DFT results

Q: What does DFT (r2SCAN) give for cubic Fe₃Pd (space group Fm3̄m) (remark: metallic, and in good metals electrons carry most of the heat)?
A: The B/G is 2.65, the longitudinal elastic wave velocity (v_l) is 5.52 km s⁻¹, the transverse acoustic velocity is 2.77 km s⁻¹, the Debye sound velocity v_D is 3.10 km s⁻¹, the characteristic Debye temperature Θ is 394 K and the minimum lattice thermal conductivity is 1.1 W/(m·K).

Task: estimate the DFT (r2SCAN) result for hexagonal Tl₃(CO₃)F (space group P6₃/m).
Answer: energy above the ground-state hull 6 meV/atom, cohesive energy 4.29 eV/atom, theoretical density 7.82 g/cc and formation energy with SOC -1.320 eV/atom

Task: estimate the r2SCAN shifted to the HSE06 gap result for rhombohedral Y₄Ti₃GeO₁₄ (space group R3̄m).
Answer: threshold energy for direct absorption of 1 per micrometer 4.75 eV, theoretical absorption edge offset above E_g 0.26 eV, threshold energy for direct absorption of 10 per micrometer 4.84 eV, direct absorption coefficient at 589 nm 0.00 per μm and ideal solar cell efficiency for a 0.5 μm thick absorber with direct absorption only 0.0 %

Task: estimate the DFT (r2SCAN) result for orthorhombic Sc₄NCl₆ (space group Pbam).
Answer: volume-normalized absorption cross section of a small nanosphere in water (400–700 nm) 24 μm²/μm³ and volume-normalized absorption cross section of a small nanosphere in water (700–1350 nm) 12 μm²/μm³

Q: What does r2SCAN+rVV10 give for alpha-rubidium telluride (space group Pnma)?
A: The ΔE(VB1–VB2) is 0.00 eV.

Task: estimate the HSE06 + spin-orbit coupling result for holes in anatase HfO2 (space group I41/amd).
Answer: 900 K Seebeck coefficient when doped to 1e+18 carriers per cubic centimeter 874 μV K⁻¹, 900 K Seebeck coefficient when doped to 1e+19 carriers per cubic centimeter 675 μV K⁻¹, 900 K Seebeck coefficient when doped to 1e+20 carriers per cubic centimeter 477 μV K⁻¹ and 900 K Seebeck coefficient when doped to 1e+21 carriers per cubic centimeter 282 μV K⁻¹

Q: What does DFT-PBEsol give for tetragonal MgAl₂Se₄ (space group I4̄2m) (under biaxial strain of +3% in the (001) plane)?
A: The theoretical energy gap is 1.90 eV.

Task: estimate the DFT (r2SCAN) result for Ca2MgIrO6 (space group P21/c).
Answer: magnetic moment per atom 0.00 Bohr magnetons per atom

Task: estimate the r2SCAN+rVV10 shifted to the HSE06 gap result for monoclinic C₁₀H₄Ba₂O₉ (space group C2/c).
Answer: refractive index in the long-wavelength limit 1.82, clamped-ion dielectric permittivity ε(∞) 3.32, refractive index at a wavelength of 589 nm 1.87, birefringence in the long-wavelength limit 0.220, birefringence at 589 nm 0.252 and V-number 22

Task: estimate the r2SCAN with HSE06's shift result for amorphous Bi₀.₆₉Te₀.₃₁O₁.₆₅₅ (remark: a learned potential made the glass).
Answer: theoretical optical band gap (Tauc) 3.441 eV and refractive index (633 nm) 2.238

Task: estimate the DFT (r2SCAN) result for Y4Mg3Pt (space group P4/mmm).
Answer: mean Bader charge on yttrium atoms 1.19 e, mean Bader charge on magnesium atoms -0.77 e and mean Bader charge on platinum atoms -2.46 e

Task: estimate the r2SCAN shifted to the HSE06 gap + spin-orbit coupling result for trigonal TlCaLaCl₆ (space group P3̄1c).
Answer: refractive index in the long-wavelength limit 1.72, clamped-ion dielectric permittivity ε(∞) 2.95, refractive index at a wavelength of 589 nm 1.75, birefringence in the long-wavelength limit 0.026, birefringence at 589 nm 0.027 and V-number 36

Task: estimate the HSE06 + spin-orbit coupling result for orthorhombic Sr₃In₅ (space group Cmcm).
Answer: intrinsic Seebeck coefficient along the c axis at 300 K 12 μV K⁻¹, intrinsic Seebeck coefficient along the c axis at 600 K 25 μV K⁻¹ and intrinsic Seebeck coefficient along the c axis at 900 K 35 μV K⁻¹

Task: estimate the r2SCAN+U result for orthorhombic BaTm₂NiO₅ (space group Pnma).
Answer: elastic constant C44 63.9 GPa, elastic constant C55 106 GPa and elastic constant C66 60.2 GPa

Task: estimate the DFT (r2SCAN) result for Cu2Zn8Ga (space group C2/m).
Answer: mean Bader basin volume V_Bader of Cu 14.3 Å^3, mean Bader basin volume V_Bader of Zn 14.4 Å^3 and mean Bader basin volume V_Bader of Ga 17.4 Å^3

Q: What does r2SCAN with HSE06 band edges give for a missing Ba atom (VBa) in 1:2 ordered perovskite barium magnesium niobate (Wyckoff 2d, x = 1/3, y = 2/3, z = 0.33, chemical potentials most favourable to this defect)?
A: The E_f(q = +2, E_F = E_VBM) is 2.70 eV, the E_f(q = +1, E_F = E_VBM) is 3.06 eV, the E_f(q = -1, E_F = E_VBM) is 4.31 eV and the E_f(q = -2, E_F = E_VBM) is 5.06 eV.

Task: estimate the hybrid DFT (HSE06) result for monoclinic ordered SrMg₀.₅Cd₁.₅SbBi (space group Cm).
Answer: theoretical energy gap 0.58 eV

Q: What does DFT (r2SCAN) give for monoclinic CoAuSe₄ (space group P2/m)?
A: The heat of formation is -0.13 eV/atom.

Task: estimate the r2SCAN+rVV10 result for tetragonal CdGa₂SnAs₄ (space group I4̄2m).
Answer: B/G 1.91, longitudinal elastic wave velocity (v_l) 4.47 km s⁻¹, transverse acoustic velocity 2.48 km s⁻¹, Debye sound velocity v_D 2.77 km s⁻¹, characteristic Debye temperature Θ 281 K and minimum lattice thermal conductivity 0.61 W/(m·K)

Task: estimate the optB88-vdW result for hexagonal rhenium tetraboride (space group P6₃/mmc).
Answer: heat of formation -0.15 eV/atom

Task: estimate the hybrid DFT (HSE06) result for a (110)-oriented tetragonal IrCoPtAl surface (space group P4mm) (5.9 Å thick layer).
Answer: DOS near E_F (about ±0.2 eV) 0.278 states/eV per atom, spin polarisation near the Fermi level -3.27 % and maximum local spin moment 2.539 Bohr magnetons

Task: estimate the DFT (r2SCAN) result for orthorhombic BaPd₃Sn (space group Imma).
Answer: unscreened plasma frequency 3.34 eV, rms Fermi velocity ⟨v_F²⟩^(1/2) 4.93 ×10⁵ m/s, ρ_0λ product 23.1 ×10⁻¹⁶ Ω m², lowest plasma frequency ω_p 3.30 eV, ω_p,max 3.41 eV and figure of merit ρλ along the optimal transport axis 21.8 ×10⁻¹⁶ Ω m²

Q: What does hybrid DFT (HSE06) give for O substituting for Sb (OSb) in monoclinic RbSb₂ (space group C2/m) (site multiplicity 4, Wyckoff letter i, coordinates 0.43, 0, 0.18) (remark: further charges may be stable)?
A: The transition level (1+/1−) above E_v is 0.10 eV and the transition level (1+/1−) below E_c is 0.79 eV.

As measured, MgO (Fm-3m) has a volume of 9.34 Å³/atom (diffraction).
Q: What does AFQMC give for B2 magnesium oxide?
A: The atomic volume is 9.1 Å³ per atom.

Q: What does r2SCAN+rVV10 shifted to the HSE06 gap give for orthorhombic RbLiNpS₃ (space group Cmcm)?
A: The refractive index along the a axis at 589 nm is 2.38, the index of refraction for b-polarized light (589 nm) is 2.12 and the refractive index along the c axis at 589 nm is 2.33.

Q: What does DFT (r2SCAN) give for orthorhombic K₂GeBr₄ (space group Fdd2)?
A: The E_g (r2SCAN, no SOC) is 3.61 eV.

Q: What does r2SCAN+rVV10 shifted to the HSE06 gap give for monoclinic ordered Rb₀.₅K₀.₂₅Na₀.₂₅Br (space group P2/m)?
A: The refractive index in the long-wavelength limit is 1.63, the clamped-ion dielectric permittivity ε(∞) is 2.65, the refractive index at a wavelength of 589 nm is 1.65, the birefringence in the long-wavelength limit is 0.003, the birefringence at 589 nm is 0.003 and the V-number is 37.

Q: What does DFT (r2SCAN) give for rhombohedral AlCr₃VSe₈ (space group R3m)?
A: The theoretical density is 5.13 g/cc.

Q: What does HSEsol give for orthorhombic CuSe₃Br (space group Pmna)?
A: The bulk modulus K is 22 GPa.

Q: What does DFT (r2SCAN) give for tetragonal Ti₇Pd (space group I4/mmm)?
A: The unscreened plasma frequency is 2.74 eV, the rms Fermi velocity ⟨v_F²⟩^(1/2) is 2.62 ×10⁵ m/s, the ρ_0λ product is 18.3 ×10⁻¹⁶ Ω m², the lowest plasma frequency ω_p is 2.23 eV, the ω_p,max is 2.96 eV and the figure of merit ρλ along the optimal transport axis is 16.0 ×10⁻¹⁶ Ω m².

Q: What does DFT (r2SCAN) give for tetragonal La₂Cu₃Ga₅ (space group P4̄m2)?
A: The imaginary part of the interband dielectric function at 0.5 eV is 83, the imaginary part of the interband dielectric function at 0.75 eV is 44, the imaginary part of the interband dielectric function at 1 eV is 35, the imaginary part of the interband dielectric function at 1.25 eV is 33, the imaginary part of the interband dielectric function at 1.5 eV is 27 and the imaginary part of the interband dielectric function at 2 eV is 30.

Q: What does r2SCAN+SOC give for rhombohedral SrNiCuZn (space group R3m)?
A: The DOS near E_F (about ±0.2 eV) is 0.484 states/eV per atom.